- CaSe [P63/mmc, #194]: DFT-HSE06 calculated band gap 3.18 eV [observed: CaSe (NaCl type, Fm-3m): band gap 3.85 eV (single crystal, 2 K, indirect, X conduction band to Γ valence band)]
- ZnIrAsO6 [P-31c, #163]: DFT-HSE06 calculated band gap 0.21 eV
- LaYGeCl2 [P3m1, #156]: DFT-HSE06 calculated band gap 0.61 eV
- B6O [R-3m, #166]: DFT-r2SCAN calculated band gap 2.13 eV
- Sr2Zn2Sb2O [P63/mmc]: DFT-HSE06 calculated band gap 1.14 eV
- Zn2NBr [Pna21]: DFT-HSE06 calculated band gap 3.38 eV [observed: band gap 3.28 eV]
- CrRh4 [I4/m, #87], +0.5% uniaxial strain parallel to [100]: MGGAC calculated band gap 0.00 eV
- Ti4Cu3Au [P4mm]: DFT-r2SCAN calculated band gap 0.00 eV